CaNb2O4 (space group Pbcm), (010) surface, ending in Ca over 4 O, from the bulk band edges / hybrid DFT (HSE06) / conduction band minimum below the vacuum level -0.13 eV
PdP2O6 (space group C2/c, #15), electron transport / HSE06 with spin–orbit coupling / Seebeck coefficient (1e+18 cm⁻³ doping, 600 K) -766 uV/K / Seebeck coefficient (1e+19 cm⁻³ doping, 600 K) -568 uV/K / Seebeck coefficient (1e+20 cm⁻³ doping, 600 K) -370 uV/K / Seebeck coefficient (1e+21 cm⁻³ doping, 600 K) -176 uV/K
I-42d CuPN2(101) on Fm-3m KBr(100) / r2SCAN+rVV10 / work of separation per unit area 0.683 J/m2 / minimum interfacial distance 2.37 Å / interface dipole potential step ΔV 1.36 eV
AuZn2Ge (space group P63/mmc) / r2SCAN+rVV10 (remark: doubtful: it includes the strain energy of another functional's geometry) / formation energy from the elements 0.16 eV/atom
TiNi2Al (space group Fm-3m, #225), -1.6% isotropic strain within the (001) plane / MACE-MPA-0 (machine-learned potential) / volume 12.6 Å³/atom
Ti5Pd (space group P4/mmm, #123) / DFT (r2SCAN) / calculated VBM–CBM gap 0.00 eV
Cs2Zn3O4 (space group Ibam, #72), at a temperature of 300 K / DFT (r2SCAN) / median mean free path Λ of thermal energy carriers 6.9 nm / v_median of heat-carrying phonons 2.0 km/s / median lifetime of heat-carrying phonons 3.4 ps
DyMo4Tc2Se8 (space group P-1, #2) / DFT (r2SCAN) / shear modulus G 42 GPa / Young's modulus 107 GPa
ThMgPd2Ge2 (space group P-3m1) / DFT (r2SCAN) / Mg quadrupolar coupling magnitude 1.52 MHz / maximum magnesium nuclear quadrupole resonance (NQR) frequency 0.456 MHz / zz component of the Pd electric-field-gradient tensor in its principal axis system 4.95 ×10²¹ V/m² / Pd quadrupolar asymmetry parameter η_Q 0.00 / Pd quadrupolar coupling magnitude 79.1 MHz / maximum palladium nuclear quadrupole resonance (NQR) frequency 23.7 MHz
(10-11) wurtsalt ZnZrN2 surface / r2SCAN+rVV10 / surface energy per unit area 1.64 J/m2
a-La0.84Al0.16O1.5 / r2SCAN+rVV10 (remark: a learned potential made the glass) / harmonic lattice specific heat C_V at 500 K 0.398 J/g·K / harmonic lattice specific heat C_V at 600 K 0.407 J/g·K
SiC2N4(110) [Pn-3m]/Ca3GeO(001) [Imma] / r2SCAN+rVV10 with HSE06 band edges / barrier height for holes going from SiC2N4 to Ca3GeO -3.12 eV / barrier height for electrons going from Ca3GeO to SiC2N4 1.83 eV
ReO3-type AlF3 / r2SCAN shifted to the HSE06 gap / long-wavelength limit of the optical refractive index n_∞ 1.34 / electronic dielectric constant 1.81 / 589 nm refractive index 1.35 / constringence 150 / photon energy at which the direct absorption coefficient reaches 1 μm⁻¹ 10.95 eV / calculated E_onset − E_g 0.83 eV; vs expt.: AlF3 (R-3c): refractive index = 1.376
C8H6Br2CdN4 (space group Cmcm) / r2SCAN+rVV10 / volume 12.9 Å³/atom; vs expt.: volume = 13.17 Å³/atom (223 K, diffraction)
LiBC2O4F2 (space group Cmcm) / DFT (r2SCAN) / Pugh ratio (K/G) 1.68 / longitudinal speed of sound 3.94 km/s / transverse sound velocity 2.27 km/s / average sound velocity 2.52 km/s / T_Debye 335 K / amorphous limit of the lattice thermal conductivity 0.94 W m⁻¹ K⁻¹
Ti4C2TeSe (space group P-6m2, #187) / N12 / volume 13.5 Å³/atom
Rb3Ca2SnCl9 (space group P-3m1) / r2SCAN+rVV10 / Rb 4p orbital occupancy per atom 6.0 / centre of gravity of the occupied Rb 4p states with respect to the top of the valence band -10.40 eV / Sn 5s orbital occupancy per atom 1.9 / centre of gravity of the occupied Sn 5s states with respect to the top of the valence band -4.12 eV / Sn 5p orbital occupancy per atom 1.3 / Cl 3p orbital occupancy per atom 5.7
LuNbB4 (space group P6/mmm, #191) / DFT (r2SCAN) / CIE 1976 lightness 78 / redness (a*) 0.00 / b* coordinate in CIELAB colour space 3 / colour coordinate C* (CIELAB) 3
SrCaMgSbP (space group Cmc21, #36) / r2SCAN+rVV10 / nearest-neighbour bond length d(Mg–P) 2.59 Å / nearest-neighbour bond length d(Mg–Sb) 2.90 Å / nearest-neighbour bond length d(Ca–P) 2.94 Å / nearest-neighbour bond length d(Sr–P) 3.00 Å
a-Zr0.57Si0.26Hf0.17O2 / r2SCAN+rVV10 (remark: a learned potential made the glass; this method failed its lab check; its conductivities tend to be low) / harmonic Allen-Feldman heat conductivity at 300 K 0.856 W m⁻¹ K⁻¹ / D_th at 300 K 0.362 mm²/s
Bi6CrO12 (space group R-3, #148) / r2SCAN shifted to the HSE06 gap / long-wavelength limit of the optical refractive index n_∞ 3.15 / electronic dielectric constant 9.94 / Δn (long-wavelength limit) 0.402 / 589 nm birefringence 2.156 / photon energy at which the direct absorption coefficient reaches 1 μm⁻¹ 1.40 eV
ScAl3 on top of ZnO(0001) / r2SCAN with HSE06 band edges (remark: this method failed its lab check) / Schottky barrier to the conduction band -0.62 eV / Schottky barrier to the valence band 3.12 eV
SrCa2Al (space group P4/mmm, #123) / DFT (PBEsol) / volume 35.1 Å³/atom
SrLaO2(O2) (space group Cm, #8), (100) slab, outermost layer O, subsurface Sr, from the bulk band edges / hybrid DFT (HSE06) / conduction band minimum below the vacuum level 2.49 eV
Mg2Y6N (space group Fm-3m, #225), -2.4% isotropic strain within the (001) plane / DFT (LDA) / electronic density of states near the Fermi level (within about 0.2 eV) 1.262 states/eV per atom
Zr2PdC (space group Cmcm, #63) / DFT (r2SCAN) / volume 16.0 Å³/atom
CrRhTe4 (space group P2/m, #10) / r2SCAN+rVV10 / partial DOS of Cr 3d states at E_F per eV and Cr atom 0.28 / partial DOS of Rh 4d states at E_F per eV and Rh atom 0.47 / partial DOS of Te 5s states at E_F per eV and Te atom 0.013 / partial DOS of Te 5p states at E_F per eV and Te atom 0.52
(310) SrPt3Se4 surface (space group Pm-3n, #223) / r2SCAN+rVV10 / surface energy per unit area 0.91 J/m2
Rb2AmO4 (space group I4/mmm) / hybrid DFT (HSE06) / calculated VBM–CBM gap 1.66 eV
Mg2Ga2Se4S (space group P-3m1, #164) / r2SCAN+rVV10 / density 4.40 g/cm^3 / decomposition energy (negative if stable) 21 meV atom⁻¹ / crystal binding energy relative to isolated atoms 3.70 eV/atom
chalcopyrite MgSiAs2 (space group I-42d) / DFT (r2SCAN) / phonon cutoff frequency 426 cm-1 / maximum longitudinal phonon frequency at the Gamma point 415 cm-1 / phonon band centre 229 cm-1 / T_D derived from the average phonon frequency 438 K / largest gap in the vibrational density of states (VDOS) 56 cm-1 / vibrational energy at 0 K 42.5 meV atom⁻¹
Pb3SnTe4 (space group C2/m, #12), +0.5% isotropic strain within the (001) plane / hybrid DFT (HSE06) / calculated VBM–CBM gap 0.90 eV